compound  space group  system  theory  average volume per atom [Å³ per atom]  experiment
Cu₄ZrO₄  P2₁/c  -  DFT-r2SCAN  13  -
LaBi3O4Cl4  Amm2  -  DFT-r2SCAN  19  -
BiIn2O5  C2/c  -  DFT-r2SCAN  14  -
NiSnO3  Cmcm  -  r2SCAN+U  11  -
In3Al2As2P3  Imm2  -  vdW-DF3-opt1  24  -
Li₄MnPtO₆  C2  -  r2SCAN+U  9  -
FePd3As2  C2/m  -  DFT-r2SCAN  15  -
LiNbO2  P63/mmc  +3% uniaxial strain along [1-100]  DFT-r2SCAN  10  unstrained LiNbO2 (P63/mmc): volume = 9.66 Å³/atom (diffraction)
CsNa₂Cd₂Cl₇  I4/mmm  -  r2SCAN+rVV10  26  -
Mg₇Sn  I4/mmm  -  DFT-r2SCAN  22  -
ZrMn₃CoCu  R3m  -  SevenNet-l3i5 (machine-learned potential)  13  -
Ga₃B₂NAs₄  R3m  -  PET-MAD-S 1.6 (machine-learned potential)  17  -
PdV2Se2S4  C2/m  -  r2SCAN+rVV10  18  -
CsRbLi₂Zn₂S₄  C2  -  DFT-PBEsol  22  -
CaYPt₄In₂  P6̄m2  -  DFT-r2SCAN  20  -
ZrTi₂Ni₃Si₃  P3m1  +3% biaxial strain in the (0001) plane  DFT-PBEsol  15  -